| Formula | Symmetry | System | expt. | Theory | Result |
|---|---|---|---|---|---|
| cubic Cs2AgBiBr6 | Fm-3m, #225 | external pressure of 6 GPa | Cs2AgBiBr6 (Fm-3m): smallest direct gap = 2.5 eV (film, optical absorption) | DFT (PBE) | calculated minimum direct band gap 2.341 eV |
| η-Hf3N2 | R-3m, #166 | - | - | PET-OMAD | MLIP-predicted thermal pressure coefficient αK_T at 300 K 3.91 MPa/K |